First-principles data

At the r²SCAN level, Ag (space group R-3m) shows a ΔEf of 0.00 eV per atom. According to HSE06, Sc5Ir (space group C2/m, monoclinic) has a ΔEf of -0.43 eV per atom. At the PBEsol+D3 level, InAl2GaSb4 (space group I-4, tetragonal) (remark: doubtful: it includes the strain energy of another functional's geometry) shows a ΔEf of -0.10 eV per atom. According to r²SCAN, Mn7Ir (space group Fm-3m, cubic) has a ΔEf of -0.16 eV per atom. According to rMS-RPBEl, GeBi6Te10 (space group R-3m, rhombohedral) (remark: doubtful: it includes the strain energy of another functional's geometry) has a ΔEf of -0.19 eV per atom. In the lab, it shows a formation enthalpy of -312.8 kJ/mol (powder, 298 K, EMF of concentration cells). According to r²SCAN, a statistically disordered mixed crystal of La3Ir0.375Ta0.625O7 (space group Cmcm, orthorhombic) has a ΔEf of -3.35 eV per atom. According to PBEsol, BeZn7S5Se3 (space group P3m1, trigonal) has a ΔEf of -0.78 eV per atom. According to vdW-DF3-opt2, CsCuZrS3 (space group Cmcm, orthorhombic) has a ΔEf of -1.39 eV per atom. At the r2SCAN+rVV10 level, Ba2SbTe5 (space group I4mm, tetragonal) shows a ΔEf of -1.01 eV per atom. At the r2SCAN+rVV10 level, K2U2HfTe6 (space group C2/m) shows a ΔEf of -1.14 eV per atom. At the r²SCAN level, a random alloy of In0.938Mn0.062N (space group P63mc) shows a ΔEf of -0.09 eV per atom. According to r2SCAN+rVV10, TlPrIn2I6 (space group R3, rhombohedral) has a ΔEf of -0.95 eV per atom. At the r²SCAN level, ThTiSi3 (space group P63/mmc, hexagonal) shows a ΔEf of -0.71 eV per atom. According to PBEsol, La2PdNiSb2 (space group P-6m2, hexagonal) has a ΔEf of -0.99 eV per atom. According to MACE-MPA-0 (machine-learned potential), Ru5Cu (space group P-6m2) has a ΔEf of 0.10 eV per atom. At the HSE06 level, RaIrNiSe6 (space group P-6m2, hexagonal) (remark: doubtful: it includes the strain energy of another functional's geometry) shows a ΔEf of -0.46 eV per atom. At the r²SCAN level, La2Pd4Ga3 (space group Cmce, orthorhombic) shows a ΔEf of -0.84 eV per atom. According to r2SCAN+U, BaCr2Nb2O11 (space group C2) has a ΔEf of -2.54 eV per atom. According to WC, Na2Li2SeTe (space group P4mm) (remark: doubtful: it includes the strain energy of another functional's geometry) has a ΔEf of -1.07 eV per atom. According to r²SCAN, Sr2Ag4In3Sn (space group P-4m2, tetragonal) has a ΔEf of -0.33 eV per atom. According to r²SCAN, Ca2NbN3 (space group Cmce) has a ΔEf of -1.31 eV per atom. At the r²SCAN level, Sr2Nb2O7 (space group Ima2, orthorhombic) shows a ΔEf of -3.17 eV per atom. At the RPA@r2SCAN level, Pd2B (space group C2/m) shows a ΔEf of -0.16 eV per atom. According to r²SCAN, Ag7NbS6 (space group P1, triclinic) has a ΔEf of -0.34 eV per atom. According to r²SCAN, K2Ca4Si8O21 (space group P-1, triclinic) has a ΔEf of -3.11 eV per atom. According to r²SCAN, Na3Gd(CO3)3 (space group Ama2, orthorhombic) has a ΔEf of -2.14 eV per atom. At the r²SCAN level, La2MnCdAs2O2 (space group P-4m2) shows a ΔEf of -2.09 eV per atom. At the rev-vdW-DF2 level, SmPd2Al3 (space group P6/mmm, hexagonal) shows a ΔEf of -0.86 eV per atom. At the r2SCAN+U level, Cu2Cr2O7 (space group Fdd2) shows a ΔEf of -1.41 eV per atom. At the PBEsol level, WNi3 (space group Pm-3n, cubic) shows a ΔEf of -0.09 eV per atom. According to vdW-DF3-opt2, InAlP2 (space group I-42d, tetragonal) has a ΔEf of -0.43 eV per atom. At the r²SCAN level, KPbO2 (space group P-1, triclinic) shows a ΔEf of -1.37 eV per atom.